Formula, Symmetry, Functional, Result, experiment
tetragonal KBH4, -, vdW-DF2, volume 12 Å³/atom, volume = 12.01 Å³/atom (diffraction)
RhCo2, "P4/nmm, no. 129", DFT-PBEsol, net moment 1.1 μB/atom, -
Ra4Pd, P2/m, r2SCAN+rVV10, interband ε2 (3 eV) 3.7; interband ε2 (5 eV) 1.5, -
InAlN2(0 1 0), "Pmc2_1, no. 26", DFT-r2SCAN, surface energy 1.7 J/m2, -
monolayer SnSe supported on ZrTe2, -, r2SCAN+rVV10, unrelaxed work of separation 0.342 J/m²; spacing 3.301 Å; work function of the contact 5.048 eV; change of vacuum level on adding the sheet -0.329 eV, -
rhombohedral Cr2Se3, "R-3, no. 148", DFT-r2SCAN, "rms displacement at 298 K (Cr, c) 0.082 Å; rms displacement at 298 K (Cr, perpendicular to c) 0.077 Å; rms displacement at 298 K (Se, c) 0.088 Å; rms displacement at 298 K (Se, perpendicular to c) 0.079 Å", -
ZnSeO3, "Pnma, no. 62", DFT-r2SCAN, shear modulus 46 GPa; Young's modulus 120 GPa, -
YMg2Pt3, "P4/mmm, no. 123", DFT-r2SCAN, mean Bader charge (Y) 1.74 e; mean Bader charge (Mg) 1.62 e; mean Bader charge (Pt) -1.66 e, -